Calculated properties

Experiment gives BiSeBr (Pnma) an optical gap of 1.54 eV (light polarised E perpendicular to c).
Q: What does r²SCAN+rVV10 give for BiSeBr (space group P6$_{3}$mc, No. 186)?
A: The theoretical band gap is 1.56 eV.

Q: What does r2SCAN meta-GGA give for Hg$_{2}$As$_{3}$P (space group P2$_{1}$, No. 4)?
A: The theoretical band gap is 0.75 eV.

Q: What does HSE06 hybrid DFT give for HgEuBr$_{2}$ (space group R-3m, No. 166)?
A: The theoretical band gap is 3.15 eV.

Task: estimate the r²SCAN+U result for NiZnGe$_{2}$O$_{6}$ (space group R3, No. 146).
Answer: theoretical band gap 3.38 eV

Q: What does HSE06 hybrid DFT give for Ca$_{2}$SrSe$_{3}$ (space group Immm, No. 71)?
A: The theoretical band gap is 2.99 eV.

In experiments on MnGeN2 (Pna21), the band gap is 2.5 eV (powder, diffuse reflectance).
Task: estimate the HSE06 hybrid DFT result for orthorhombic MnGeN$_{2}$.
Answer: theoretical band gap 2.81 eV

Task: estimate the vdW-DF-cx result for AuK$_{4}$RbSb$_{2}$ (space group R-3m, No. 166).
Answer: theoretical band gap 0.97 eV

Q: What does HSE06 hybrid DFT give for Mo$_{3}$MgS$_{4}$ (space group P-1, No. 2)?
A: The theoretical band gap is 1.89 eV.

Q: What does HSE06 hybrid DFT give for LiGaOS (space group Pmc21)?
A: The theoretical band gap is 4.37 eV.

Q: What does r²SCAN+U give for UCrAlO$_{6}$ (space group P-31c, No. 163)?
A: The theoretical band gap is 1.24 eV.

Q: What does r2SCAN meta-GGA give for Al$_{5}$Pt$_{2}$La (space group Immm, No. 71)?
A: The theoretical band gap is 0.00 eV.

Task: estimate the HSE06 hybrid DFT result for Nd$_{28}$C$_{2}$O$_{41}$ (space group P-1, No. 2) (remark: 4f levels left out).
Answer: theoretical band gap 4.53 eV

Q: What does r²SCAN+rVV10 give for InScY$_{2}$O (space group P4/mmm, No. 123)?
A: The theoretical band gap is 0.00 eV.

Task: estimate the HSE06 hybrid DFT result for VNbTe$_{2}$Cl$_{6}$O$_{2}$F$_{8}$ (space group Pm, No. 6).
Answer: theoretical band gap 4.22 eV

Q: What does WC give for Al$_{4}$CuRu (space group P4/mmm, No. 123) (+1.5% biaxial strain in the (001) plane)?
A: The theoretical band gap is 0.00 eV.

Task: estimate the GGA-PBEsol result for Co$_{4}$Mn$_{2}$SiGe (space group P4/mmm, No. 123) (-1% biaxial strain in the (001) plane).
Answer: theoretical band gap 0.00 eV

When Cd0.8Zn0.2Te (alloy, F-43m) is measured, the optical gap is 1.57 eV (300 K, transmission cut-on energy, optical transmission).
Q: What does evGW0 give for ZnCd$_{4}$Te$_{5}$ (space group R3m, No. 160)?
A: The theoretical band gap is 1.79 eV.

Task: estimate the HSE06 hybrid DFT result for AgSn2TeSe2 (space group Cmc21).
Answer: theoretical band gap 0.00 eV

Q: What does B3LYP give for Ba7MgTa16O48 (space group Cm)?
A: The theoretical band gap is 6.02 eV.

Q: What does r²SCAN+rVV10 give for Cu2Ta2Se5 (space group Cmcm)?
A: The theoretical band gap is 0.00 eV.

Q: What does HSE06 hybrid DFT give for CuCrSnTe4 (space group Imma)?
A: The theoretical band gap is 0.00 eV.

Task: estimate the r2SCAN meta-GGA result for Co$_{2}$NbB (space group P2$_{1}$/c, No. 14).
Answer: theoretical band gap 0.00 eV

Task: estimate the r2SCAN meta-GGA result for Rh$_{2}$Ti$_{2}$La (space group I4/mmm, No. 139).
Answer: theoretical band gap 0.00 eV

Task: estimate the HISS+SOC result for CaSrI$_{4}$ (space group P2/m, No. 10) (+2% biaxial strain in the (100) plane).
Answer: theoretical band gap 4.77 eV